At the PET-OMat-S (machine-learned potential) level, La3In5 (Cmcm) shows a ΔE_f of -0.56 eV atom⁻¹.
At the MACE-MPA-0 (machine-learned potential) level, Pd2InAl (P4/mmm) shows a ΔE_f of -0.70 eV atom⁻¹.
According to MS2, orthorhombic GeSe has a ΔE_f of -0.17 eV atom⁻¹. Measurements on it find a formation enthalpy of -50.3 kJ/mol (298.15 K).
At the r2SCAN+rVV10 level, the tin iridium sulfide SnIrS4 (P2/m, no. 10) shows a ΔE_f of -0.44 eV atom⁻¹.
According to LDA, Sr2TeBr2 (R-3m, no. 166) has a ΔE_f of -2.16 eV atom⁻¹.
At the r2SCAN+rVV10 level, C12H16N2O4Se (C2, no. 5) shows a ΔE_f of -0.24 eV atom⁻¹.
At the r2SCAN+rVV10 level, C16H12Cl4N2O2 (C2/c, no. 15) shows a ΔE_f of -0.16 eV atom⁻¹.
According to r²SCAN, intermetallic ScMgNiCu (F-43m, no. 216) has a ΔE_f of -0.24 eV atom⁻¹.
At the MACE-MPA-0+D3(BJ) (machine-learned potential) level, Zn3NCl2I (Pm, no. 6) shows a ΔE_f of -0.72 eV atom⁻¹.
At the r2SCAN+rVV10 level, the mercury protactinium tin iodide HgPaSnI6 (P-31c, no. 163) shows a ΔE_f of -0.74 eV atom⁻¹.
At the r²SCAN level, intermetallic Mg4CdIn3 (P4/mmm, no. 123) shows a ΔE_f of -0.12 eV atom⁻¹.
According to r²SCAN, quadruple perovskite HoCu3Fe4O12 has a ΔE_f of -1.59 eV atom⁻¹.
At the r2SCAN+rVV10 level, PdAu4 (Immm) (remark: doubtful: it includes the strain energy of another functional's geometry) shows a ΔE_f of -0.06 eV atom⁻¹.
At the r²SCAN level, P2Te2O9 (Cc, no. 9) shows a ΔE_f of -1.75 eV atom⁻¹. When P2Te2O9 (Cc) is measured, the formation enthalpy is -2264.4 kJ/mol (298 K).
According to SevenNet-l3i5 (machine-learned potential), intermetallic MgZr4Zn (P4/mmm, no. 123) has a ΔE_f of -0.07 eV atom⁻¹.
At the r²SCAN level, the scandium platinum tin telluride Sc2Pt2SnTe (I-42d, no. 122) shows a ΔE_f of -1.23 eV atom⁻¹.
At the r²SCAN level, LaRhGeO (P4/nmm) shows a ΔE_f of -2.11 eV atom⁻¹.
According to r²SCAN, the yttrium scandium selenide YScSe3 (Pnma, no. 62) has a ΔE_f of -2.06 eV atom⁻¹.
At the r2SCAN+rVV10 level, the gallium aluminum antimonide Ga7AlSb8 (F-43m, no. 216) shows a ΔE_f of -0.21 eV atom⁻¹.
At the r²SCAN level, MnAlSi (P4/nmm) shows a ΔE_f of -0.28 eV atom⁻¹.
According to r2SCAN+U+rVV10, CuPO3F·2H2O (P21/c, no. 14) has a ΔE_f of -1.58 eV atom⁻¹.
At the GGA-PBEsol level, IrGe (Pnma) shows a ΔE_f of -0.34 eV atom⁻¹. Experiment gives it a formation enthalpy of -66.21 kJ/mol (direct synthesis calorimetry).
According to r2SCAN+rVV10, intermetallic PtNi8CuSn2 (P3m1, no. 156) has a ΔE_f of -0.01 eV atom⁻¹.
At the AM05 level, intermetallic YPd (Cmcm, no. 63) (remark: doubtful: it includes the strain energy of another functional's geometry) shows a ΔE_f of -0.86 eV atom⁻¹. As measured, YPd (phase not stated) has a formation enthalpy of -190 kJ/mol, or -0.984 eV/atom (298 K, high temperature calorimetry).
According to r2SCAN+U, the potassium strontium neptunium chloride KSr2NpCl8 (P2/m, no. 10) has a ΔE_f of -2.56 eV atom⁻¹.
At the r²SCAN level, the zinc gallium aluminum telluride ZnGaAlTe4 (I-4, no. 82) shows a ΔE_f of -0.52 eV atom⁻¹.
According to r2SCAN+rVV10, K6ScHf2Te6Cl3 (P-31m, no. 162) has a ΔE_f of -1.55 eV atom⁻¹.
According to AM05, intermetallic WMnFeGa (P-42m, no. 111) has a ΔE_f of -0.14 eV atom⁻¹.
At the LDA level, intermetallic VPdPt (Fddd, no. 70) (remark: doubtful: it includes the strain energy of another functional's geometry) shows a ΔE_f of -0.46 eV atom⁻¹.
At the r²SCAN level, a randomly mixed alloy of SrSi0.125Ge0.875O3 (C2/c, no. 15) shows a ΔE_f of -2.61 eV atom⁻¹.
At the r2SCAN+rVV10 level, the copper tin oxide Cu2SnO5 (P2, no. 3) shows a ΔE_f of -1.04 eV atom⁻¹.
At the r2SCAN+rVV10 level, In2BiSb (P2/m) shows a ΔE_f of -0.07 eV atom⁻¹.